DFT results

orthorhombic KGdZnS₃ in Cmcm by r2SCAN+rVV10 shifted to the HSE06 gap => a-axis refractive index at 589 nm 2.34, index of refraction along b at a wavelength of 589 nm 2.21, refractive index at 589 nm for light polarized along c 2.34
ZrCu2Ga in Fm-3m, -1.5% uniaxial strain along [111] by PBEsol => lowest zone-center optical phonon frequency (negative if imaginary) 139.1 1/cm
AgCd2InS4 in I-42m by r²SCAN => formation energy per atom -0.69 eV per atom
rhombohedral LaRh₂Ir in R3̄m by r²SCAN => average volume per atom 18.3 Å^3/atom
tetragonal BeCN₂ in I4̄2d, Nᵢ center, assuming phase equilibrium with the bulk decomposition products by r2SCAN with HSE06 band edges => defect formation energy E^f for a mid-gap Fermi level 3.74 eV
ScZr8 in I4/mmm, (001) surface, 8.8 Å film by HSE06 => work function Φ 3.64 eV
rhombohedral gallium telluride (GaTe) in R3m by r2SCAN with spin–orbit coupling (remark: The undoped crystal's own electrons and holes change the coefficient by 10 μV/K or more up to 10¹⁸ per cm³ at 600 K and up to 10¹⁹ at 900 K, and the second set's often at heavier doping and lower temperature too. Those values hang on the gap, and on giving electrons and holes the same relaxation time. r2SCAN usually makes a gap too narrow. HSE06 gives these bands a gap of 0.87 eV) => undoped a-axis Seebeck coefficient at room temperature -503 uV/K, undoped a-axis Seebeck coefficient at 600 K -337 uV/K, undoped a-axis Seebeck coefficient at 900 K -274 uV/K, Seebeck coefficient along c at zero doping and T = 300 K 447 uV/K, Seebeck coefficient along c at zero doping and T = 600 K 231 uV/K, Seebeck coefficient along c at zero doping and T = 900 K 171 uV/K
monoclinic Ag₂PbBr₄ in C2/m, (010)-plane biaxial strain: +1.5% by GFN1-xTB (tight binding) (remark: doubtful: it relaxed to a cell whose proportions differ from the given one's by over 8%) => calculated band-gap energy 2.58 eV
monoclinic La₆CSe₃S₂ in C2/m by r2SCAN+rVV10 => C44 63.0 GPa, C55 63.6 GPa, C66 47.3 GPa, C15 -25.2 GPa, C25 25.5 GPa, C35 0.5 GPa
2H-LiNbS₂ in P6₃/mmc, temperature: 300 K by r²SCAN => median free path of the heat carriers 32 nm, κ-weighted median phonon speed 3.3 km/s, median relaxation time τ of the heat carriers 12 ps
monoclinic Ag₂PbSiF₈ in P2/m by r²SCAN => hole effective mass along b 7.4 m_e, hole effective mass at 7 degrees from the crystallographic c direction 15 m_e
trigonal KGd(SeO₄)₂ in P3̄m1 by r²SCAN => average spin moment m_s per Gd site including the moments it induces 7 μ_B
monoclinic Li₂In₂GeSe₆ in Cc, at the r2SCAN+rVV10 geometry by QSGW with the vertex => calculated min. direct gap 2.93 eV; vs measured: band gap 2.3 eV
orthorhombic AuSb in Cmcm by HSE06 (remark: doubtful: it relaxed to a cell whose proportions differ from the given one's by over 8%) => average volume per atom 25.5 Å^3/atom
Ag16Hg8PtGe7O32 in P1 by r²SCAN => crystallographic density D_x 8.02 g/cm^3, formation energy with respect to competing phases 92 meV per atom, cohesive energy 3.41 eV per atom
PtSi (011) [Pnma]/AgLaOS (001) [P4/nmm] by r2SCAN+rVV10 => shortest nearest-neighbor distance across the interface 2.15 angstrom
tetragonal Rh₂TiSn in I4/mmm by BEEF-vdW => formation energy per atom -0.71 eV per atom
monoclinic InAl₂NSb₂ in Cm, in the unit cell of InGa₂NSb₂ by PBEsol => lowest zone-center optical phonon frequency (negative if imaginary) 44.06 1/cm
monoclinic K₂PbI₄ in C2/m by r²SCAN => average volume per atom 44.3 Å^3/atom
BaMg2Bi2 in P-3m1, Fe on Mg's site, in the growth that favours it most by r2SCAN+rVV10 with HSE06 band edges => defect formation energy E^f for a mid-gap Fermi level 1.56 eV
monoclinic iron(III) tantalate (FeTaO₄) in P2/c, (010) slab, top layer 2 O, then Fe by r2SCAN+U => site-projected magnetic moment of the outermost Fe atoms 3.82 μ_B
tetragonal Ca₂Pt₄CuGe₃ in P4̄m2 by r²SCAN => imaginary dielectric function ε_2 (interband only) at 3 eV 8.2, imaginary dielectric function ε_2 (interband only) at 5 eV 6.5
orthorhombic HfZrAuN in Cmcm by r²SCAN => 5d-projected electron count per Hf site in the occupied bands 2.7, hafnium 5d band centre (filled states only, Fermi level at zero) -3.25 eV, 4d-projected electron count per Zr site in the occupied bands 2.9, zirconium 4d band centre (filled states only, Fermi level at zero) -2.72 eV, 5d-projected electron count per Au site in the occupied bands 9.5, gold 5d band centre (filled states only, Fermi level at zero) -5.04 eV
triclinic Y₆NiBr₁₀ in P1̄ by r2SCAN with spin–orbit coupling (remark: The undoped crystal's own electrons and holes change the coefficient by 10 μV/K or more up to 10¹⁹ per cm³ at 600 K and up to 10²⁰ at 900 K, and the second set's often at heavier doping and lower temperature too. Those values, of which some even have their sign reversed, hang on the gap, and on giving electrons and holes the same relaxation time. r2SCAN usually makes a gap too narrow. HSE06 gives these bands a gap of 0.86 eV) => undoped electrical conductivity over relaxation time along the best-conducting direction at room temperature 5e-05 ×10¹⁸ per Ω m s, undoped electrical conductivity over relaxation time along the best-conducting direction at 600 K 0.041 ×10¹⁸ per Ω m s, undoped electrical conductivity over relaxation time along the best-conducting direction at 900 K 0.45 ×10¹⁸ per Ω m s, undoped electrical conductivity normalised by relaxation time τ (second principal axis, 300 K) 4.3e-05 ×10¹⁸ per Ω m s, undoped electrical conductivity normalised by relaxation time τ (second principal axis, 600 K) 0.037 ×10¹⁸ per Ω m s, undoped electrical conductivity normalised by relaxation time τ (second principal axis, 900 K) 0.43 ×10¹⁸ per Ω m s
triclinic Sr₂CoIrO₆ in P1̄ by r2SCAN+U => d_NN(Ir–O) 1.93 angstrom, d_NN(Co–O) 2.05 angstrom, d_NN(Sr–O) 2.52 angstrom
tetragonal perovskite SZO (110), top layer Sr₂O₂, then O, from the bulk band edges by r²SCAN => surface electron affinity χ 0.38 eV
rhombohedral La₈PSe₄S₃ in R3̄m by r2SCAN+rVV10 => V_zz(P) 0.15 ×10²¹ V/m², phosphorus electric field gradient (EFG) asymmetry parameter 0.00, V_zz(S) -0.38 ×10²¹ V/m², sulfur electric field gradient (EFG) asymmetry parameter 0.46, magnitude of C_Q(S) 0.632 MHz, highest-frequency S NQR line 0.327 MHz
orthorhombic Fe₂Rh₃Pd₃ in Pmmm by r²SCAN => formation energy per atom -0.09 eV per atom
monoclinic (NH₄)₂PO₃F·H₂O in P2₁/c by r2SCAN+rVV10 => m*_h,a 27 m_e
CuGa2AsS2 in I-4m2, Ga on Cu's site, in the growth that favours it most by r2SCAN with HSE06 band edges => E_form at the VBM (q = +2) -0.48 eV, E_form at the VBM (q = +1) 0.61 eV, E_form at the VBM (q = 0) 1.76 eV
Ba2SrCaSe4 in P2/m, electrons by HSE06 with spin–orbit coupling => thermopower at 900 K for a doping level of 1e+18 cm⁻³ -635 uV/K, thermopower at 900 K for a doping level of 1e+19 cm⁻³ -437 uV/K, thermopower at 900 K for a doping level of 1e+20 cm⁻³ -245 uV/K, thermopower at 900 K for a doping level of 1e+21 cm⁻³ -90 uV/K
shandite Co₃Sn₂S₂ by r2SCANh => net magnetic moment μ 0.43 Bohr magnetons per atom; vs measured: saturation moment per atom 0.12 μB (shandite, single crystal, 5 K, VSM hysteresis loop with fit)